Calculated properties

| compound | symmetry | system | theory | remark | computed band gap [eV] | observed |
|---|---|---|---|---|---|---|
| Ca3HgO4 | R-3 | - | HSE | - | 2.7 | - |
| AgSO4 | P-1 | (010) in-plane biaxial strain of -1.5% | r²SCAN | - | 0.0 | - |
| CuGeO3 | P21/c | +3% biaxial strain in the (001) plane, other dimensions held | GGA-PBEsol | - | 0.0 | unstrained CuGeO3 (Pmma): optical gap = 3.5 eV (roughly, at an unstated temperature, from the absorption edge) |
| La6N4Te | Cmcm | - | HSE | - | 0.0 | - |
| C26H34N4 | P-1 | at 3 GPa | rVV10 | doubtful: the cell isn't fully relaxed | 1.4 | - |
| Y2Pd12Si7 | P-3 | - | r²SCAN | - | 0.0 | - |
| IrB | P4/nmm | - | HSEsol | - | 0.0 | - |
| YAg8In3 | P3m1 | - | r²SCAN | - | 0.0 | - |
| alpha-Rh2O3 | - | - | B3LYP | - | 2.8 | band gap = 1.4 eV (I) |
| AgVTeO5 | P2_1/c | - | HSE | - | 3.8 | - |
| CCl3F3Si | C2/m | - | B3PW91 | - | 8.2 | - |
| V3Cr3B8 | Pmm2 | - | r²SCAN | - | 0.0 | - |
| Zr3Sn2Se8 | C2/m | - | HSE | - | 0.9 | - |
| Zr2N2Se | P6_3/mmc | under 4 GPa pressure | HISS | - | 1.6 | - |
| Cs3NbO2S2 | Imm2 | using the Cs3VO2S2 cell parameters | HSE | - | 4.2 | - |
| Zr2TiNiPd3As4 | Pm | - | HSE | - | 0.0 | - |
| AgNpSbS4 | Imma | - | HSE | - | 1.2 | - |
| Ni6RuPt | P4/mmm | - | HSE | - | 0.0 | - |
| SrTa4O11 | P6322 | - | HSE | - | 5.1 | - |
| LuCoGa5 | P4/mmm | - | r²SCAN | - | 0.0 | band gap = 0 eV (a metal, no gap) |
| Pd2Zn3Al2(100) surface | C2/m | slab thickness = 8.7 Å | HSE | - | 0.0 | - |
| C12H12P2S2 | P-1 | under 3 GPa pressure | HSE12s | - | 2.3 | - |
| Ag2CuSb | P4/mmm | - | r²SCAN | - | 0.0 | - |
| VxTi1−xO2 (x = 0.5) | C2/m | randomly mixed alloy | HSE | - | 2.2 | - |